Computed values

[r2SCAN] Y3Pt7Ga4 in C2/m, No. 12: plasma frequency ω_p = 3.05 eV, root mean square (RMS) electron velocity on the Fermi surface = 3.97 ×10⁵ m/s, resistivity–mean free path product (ρλ) = 23.2 ×10⁻¹⁶ Ω m², minimum plasma energy ħω_p = 2.50 eV, maximum plasma frequency = 3.50 eV, resistivity–mean free path product along the best axis = 18.4 ×10⁻¹⁶ Ω m²
[r2SCAN] Ho2Mo2C3 in C2/m, No. 12: plasma frequency ω_p = 2.60 eV, root mean square (RMS) electron velocity on the Fermi surface = 3.11 ×10⁵ m/s, resistivity–mean free path product (ρλ) = 25.8 ×10⁻¹⁶ Ω m², minimum plasma energy ħω_p = 2.06 eV, maximum plasma frequency = 3.10 eV, resistivity–mean free path product along the best axis = 18.0 ×10⁻¹⁶ Ω m²
[r2SCAN] Y3Ag3SbS8 in R-3m, No. 166: plasma frequency ω_p = 1.64 eV, root mean square (RMS) electron velocity on the Fermi surface = 3.88 ×10⁵ m/s, resistivity–mean free path product (ρλ) = 71.2 ×10⁻¹⁶ Ω m², minimum plasma energy ħω_p = 0.14 eV, maximum plasma frequency = 2.01 eV, resistivity–mean free path product along the best axis = 47.6 ×10⁻¹⁶ Ω m²
[r2SCAN+rVV10] La2Y2CSb2 in I4/mmm, No. 139: plasma frequency ω_p = 2.75 eV, root mean square (RMS) electron velocity on the Fermi surface = 3.09 ×10⁵ m/s, resistivity–mean free path product (ρλ) = 22.3 ×10⁻¹⁶ Ω m², minimum plasma energy ħω_p = 2.47 eV, maximum plasma frequency = 2.88 eV, resistivity–mean free path product along the best axis = 20.5 ×10⁻¹⁶ Ω m²
[r2SCAN] TiCu4In in F-43m, No. 216: plasma frequency ω_p = 1.87 eV, root mean square (RMS) electron velocity on the Fermi surface = 1.75 ×10⁵ m/s, resistivity–mean free path product (ρλ) = 27.9 ×10⁻¹⁶ Ω m²
[r2SCAN] LaPd2P2 in P4/nmm, No. 129: plasma frequency ω_p = 3.82 eV, root mean square (RMS) electron velocity on the Fermi surface = 5.92 ×10⁵ m/s, resistivity–mean free path product (ρλ) = 20.6 ×10⁻¹⁶ Ω m², minimum plasma energy ħω_p = 2.52 eV, maximum plasma frequency = 4.32 eV, resistivity–mean free path product along the best axis = 15.9 ×10⁻¹⁶ Ω m²
[r2SCAN] Ni9Al3C in P4/mmm: plasma frequency ω_p = 2.15 eV, root mean square (RMS) electron velocity on the Fermi surface = 1.80 ×10⁵ m/s, resistivity–mean free path product (ρλ) = 20.8 ×10⁻¹⁶ Ω m², minimum plasma energy ħω_p = 1.70 eV, maximum plasma frequency = 2.34 eV, resistivity–mean free path product along the best axis = 18.0 ×10⁻¹⁶ Ω m²
[r2SCAN] Ti2Pd3Pt3 in P6_3/mmc, No. 194: plasma frequency ω_p = 2.52 eV, root mean square (RMS) electron velocity on the Fermi surface = 3.88 ×10⁵ m/s, resistivity–mean free path product (ρλ) = 33.1 ×10⁻¹⁶ Ω m², minimum plasma energy ħω_p = 2.23 eV, maximum plasma frequency = 3.02 eV, resistivity–mean free path product along the best axis = 21.7 ×10⁻¹⁶ Ω m²
[r2SCAN] CaNi2As2 in P4/nmm, No. 129: plasma frequency ω_p = 3.91 eV, root mean square (RMS) electron velocity on the Fermi surface = 4.10 ×10⁵ m/s, resistivity–mean free path product (ρλ) = 14.8 ×10⁻¹⁶ Ω m², minimum plasma energy ħω_p = 3.27 eV, maximum plasma frequency = 4.20 eV, resistivity–mean free path product along the best axis = 12.7 ×10⁻¹⁶ Ω m²; vs experiment: CaNi2As2 (I4/mmm): plasma energy 4.34 eV (single crystal, in the basal plane, 300 K, ab-plane reflectance)
[r2SCAN] ScNiSn in P-62m: plasma frequency ω_p = 3.02 eV, root mean square (RMS) electron velocity on the Fermi surface = 4.72 ×10⁵ m/s, resistivity–mean free path product (ρλ) = 27.1 ×10⁻¹⁶ Ω m², minimum plasma energy ħω_p = 0.98 eV, maximum plasma frequency = 5.04 eV, resistivity–mean free path product along the best axis = 10.1 ×10⁻¹⁶ Ω m²
[r2SCAN] Rh3Ir3Pt in R-3, No. 148: plasma frequency ω_p = 6.25 eV, root mean square (RMS) electron velocity on the Fermi surface = 4.39 ×10⁵ m/s, resistivity–mean free path product (ρλ) = 6.06 ×10⁻¹⁶ Ω m², minimum plasma energy ħω_p = 6.14 eV, maximum plasma frequency = 6.46 eV, resistivity–mean free path product along the best axis = 5.84 ×10⁻¹⁶ Ω m²
[r2SCAN] ScMg2Hf in P4mm: plasma frequency ω_p = 3.39 eV, root mean square (RMS) electron velocity on the Fermi surface = 5.29 ×10⁵ m/s, resistivity–mean free path product (ρλ) = 24.3 ×10⁻¹⁶ Ω m², minimum plasma energy ħω_p = 1.87 eV, maximum plasma frequency = 3.94 eV, resistivity–mean free path product along the best axis = 18.1 ×10⁻¹⁶ Ω m²
[r2SCAN+rVV10] Y5HgSe4 in I4/m, No. 87: plasma frequency ω_p = 2.63 eV, root mean square (RMS) electron velocity on the Fermi surface = 4.51 ×10⁵ m/s, resistivity–mean free path product (ρλ) = 34.0 ×10⁻¹⁶ Ω m², minimum plasma energy ħω_p = 2.51 eV, maximum plasma frequency = 2.86 eV, resistivity–mean free path product along the best axis = 27.9 ×10⁻¹⁶ Ω m²
[r2SCAN] YRu2Ge2 in I4/mmm: plasma frequency ω_p = 4.35 eV, root mean square (RMS) electron velocity on the Fermi surface = 5.58 ×10⁵ m/s, resistivity–mean free path product (ρλ) = 15.2 ×10⁻¹⁶ Ω m², minimum plasma energy ħω_p = 3.78 eV, maximum plasma frequency = 5.29 eV, resistivity–mean free path product along the best axis = 10.7 ×10⁻¹⁶ Ω m²
[r2SCAN+rVV10] ordered NbTe1.5Se0.5 in P-6m2, No. 187: plasma frequency ω_p = 1.44 eV, root mean square (RMS) electron velocity on the Fermi surface = 2.25 ×10⁵ m/s, resistivity–mean free path product (ρλ) = 59.6 ×10⁻¹⁶ Ω m², minimum plasma energy ħω_p = 0.79 eV, maximum plasma frequency = 1.67 eV, resistivity–mean free path product along the best axis = 44.6 ×10⁻¹⁶ Ω m²
[r2SCAN] Hf12Al3Sn in P4/mmm, No. 123: plasma frequency ω_p = 2.91 eV, root mean square (RMS) electron velocity on the Fermi surface = 3.04 ×10⁵ m/s, resistivity–mean free path product (ρλ) = 18.9 ×10⁻¹⁶ Ω m², minimum plasma energy ħω_p = 2.60 eV, maximum plasma frequency = 3.06 eV, resistivity–mean free path product along the best axis = 17.0 ×10⁻¹⁶ Ω m²
[r2SCAN] TiIr2Cu in P4/mmm: plasma frequency ω_p = 4.46 eV, root mean square (RMS) electron velocity on the Fermi surface = 3.74 ×10⁵ m/s, resistivity–mean free path product (ρλ) = 10.9 ×10⁻¹⁶ Ω m², minimum plasma energy ħω_p = 3.20 eV, maximum plasma frequency = 4.97 eV, resistivity–mean free path product along the best axis = 8.79 ×10⁻¹⁶ Ω m²
[r2SCAN+U] Cu3RuO6 in R-3, No. 148: plasma frequency ω_p = 0.58 eV, root mean square (RMS) electron velocity on the Fermi surface = 0.79 ×10⁵ m/s, resistivity–mean free path product (ρλ) = 123 ×10⁻¹⁶ Ω m², minimum plasma energy ħω_p = 0.48 eV, maximum plasma frequency = 0.62 eV, resistivity–mean free path product along the best axis = 106 ×10⁻¹⁶ Ω m²
[r2SCAN] La2TaIr4Ge3 in P-4m2, No. 115: plasma frequency ω_p = 2.20 eV, root mean square (RMS) electron velocity on the Fermi surface = 2.31 ×10⁵ m/s, resistivity–mean free path product (ρλ) = 29.3 ×10⁻¹⁶ Ω m², minimum plasma energy ħω_p = 1.10 eV, maximum plasma frequency = 2.58 eV, resistivity–mean free path product along the best axis = 22.5 ×10⁻¹⁶ Ω m²
[r2SCAN] Y4Pd15Sn in P4/mmm, No. 123: plasma frequency ω_p = 3.42 eV, root mean square (RMS) electron velocity on the Fermi surface = 5.62 ×10⁵ m/s, resistivity–mean free path product (ρλ) = 25.1 ×10⁻¹⁶ Ω m², minimum plasma energy ħω_p = 2.66 eV, maximum plasma frequency = 3.74 eV, resistivity–mean free path product along the best axis = 21.2 ×10⁻¹⁶ Ω m²
[r2SCAN] LaAu4Al8Si in P4mm, No. 99: plasma frequency ω_p = 4.23 eV, root mean square (RMS) electron velocity on the Fermi surface = 6.97 ×10⁵ m/s, resistivity–mean free path product (ρλ) = 20.3 ×10⁻¹⁶ Ω m², minimum plasma energy ħω_p = 2.42 eV, maximum plasma frequency = 4.89 eV, resistivity–mean free path product along the best axis = 15.6 ×10⁻¹⁶ Ω m²
[r2SCAN] hcp lead: plasma frequency ω_p = 8.93 eV, root mean square (RMS) electron velocity on the Fermi surface = 13.5 ×10⁵ m/s, resistivity–mean free path product (ρλ) = 8.70 ×10⁻¹⁶ Ω m², minimum plasma energy ħω_p = 8.57 eV, maximum plasma frequency = 9.60 eV, resistivity–mean free path product along the best axis = 7.94 ×10⁻¹⁶ Ω m²; vs experiment: Pb (Fm-3m): plasma energy 7.36 eV (from a Drude fit to permittivity)
[r2SCAN] Li3Cd2RhO6 in C2/m, No. 12: plasma frequency ω_p = 1.09 eV, root mean square (RMS) electron velocity on the Fermi surface = 1.68 ×10⁵ m/s, resistivity–mean free path product (ρλ) = 74.9 ×10⁻¹⁶ Ω m², minimum plasma energy ħω_p = 0.07 eV, maximum plasma frequency = 1.54 eV, resistivity–mean free path product along the best axis = 38.4 ×10⁻¹⁶ Ω m²
[r2SCAN] CsSn4O8 in I4/m: plasma frequency ω_p = 2.47 eV, root mean square (RMS) electron velocity on the Fermi surface = 6.05 ×10⁵ m/s, resistivity–mean free path product (ρλ) = 51.6 ×10⁻¹⁶ Ω m², minimum plasma energy ħω_p = 1.89 eV, maximum plasma frequency = 3.33 eV, resistivity–mean free path product along the best axis = 30.7 ×10⁻¹⁶ Ω m²
[r2SCAN] LaPd3Ge2 in C2/m, No. 12: plasma frequency ω_p = 2.68 eV, root mean square (RMS) electron velocity on the Fermi surface = 3.44 ×10⁵ m/s, resistivity–mean free path product (ρλ) = 26.1 ×10⁻¹⁶ Ω m², minimum plasma energy ħω_p = 2.32 eV, maximum plasma frequency = 3.10 eV, resistivity–mean free path product along the best axis = 20.4 ×10⁻¹⁶ Ω m²
[r2SCAN] Hf5Pd9P7 in Amm2, No. 38: plasma frequency ω_p = 1.46 eV, root mean square (RMS) electron velocity on the Fermi surface = 2.22 ×10⁵ m/s, resistivity–mean free path product (ρλ) = 57.2 ×10⁻¹⁶ Ω m², minimum plasma energy ħω_p = 0.96 eV, maximum plasma frequency = 1.67 eV, resistivity–mean free path product along the best axis = 45.0 ×10⁻¹⁶ Ω m²
[r2SCAN+rVV10] PtRh3Se8 in C2/m, No. 12: plasma frequency ω_p = 3.93 eV, root mean square (RMS) electron velocity on the Fermi surface = 5.04 ×10⁵ m/s, resistivity–mean free path product (ρλ) = 17.7 ×10⁻¹⁶ Ω m², minimum plasma energy ħω_p = 3.24 eV, maximum plasma frequency = 4.26 eV, resistivity–mean free path product along the best axis = 15.6 ×10⁻¹⁶ Ω m²
[r2SCAN] FeNiRhIr in Pmm2, No. 25: plasma frequency ω_p = 4.20 eV, root mean square (RMS) electron velocity on the Fermi surface = 3.68 ×10⁵ m/s, resistivity–mean free path product (ρλ) = 11.1 ×10⁻¹⁶ Ω m², minimum plasma energy ħω_p = 3.76 eV, maximum plasma frequency = 4.44 eV, resistivity–mean free path product along the best axis = 10.2 ×10⁻¹⁶ Ω m²
[r2SCAN] Sr5Ag5Zn2 in C2/m: plasma frequency ω_p = 3.47 eV, root mean square (RMS) electron velocity on the Fermi surface = 4.79 ×10⁵ m/s, resistivity–mean free path product (ρλ) = 22.0 ×10⁻¹⁶ Ω m², minimum plasma energy ħω_p = 3.29 eV, maximum plasma frequency = 3.60 eV, resistivity–mean free path product along the best axis = 19.8 ×10⁻¹⁶ Ω m²
[r2SCAN] Ba2Pd6InP in R-3m, No. 166: plasma frequency ω_p = 0.76 eV, root mean square (RMS) electron velocity on the Fermi surface = 2.22 ×10⁵ m/s, resistivity–mean free path product (ρλ) = 237 ×10⁻¹⁶ Ω m², minimum plasma energy ħω_p = 0.58 eV, maximum plasma frequency = 0.83 eV, resistivity–mean free path product along the best axis = 199 ×10⁻¹⁶ Ω m²
[r2SCAN] Ca2RhCu in P2_1/m, No. 11: plasma frequency ω_p = 2.63 eV, root mean square (RMS) electron velocity on the Fermi surface = 4.00 ×10⁵ m/s, resistivity–mean free path product (ρλ) = 31.5 ×10⁻¹⁶ Ω m², minimum plasma energy ħω_p = 2.25 eV, maximum plasma frequency = 2.89 eV, resistivity–mean free path product along the best axis = 23.7 ×10⁻¹⁶ Ω m²
[r2SCAN] Ca2Co2Ge2C in C2/m, No. 12: plasma frequency ω_p = 2.70 eV, root mean square (RMS) electron velocity on the Fermi surface = 3.32 ×10⁵ m/s, resistivity–mean free path product (ρλ) = 24.3 ×10⁻¹⁶ Ω m², minimum plasma energy ħω_p = 1.63 eV, maximum plasma frequency = 3.74 eV, resistivity–mean free path product along the best axis = 12.6 ×10⁻¹⁶ Ω m²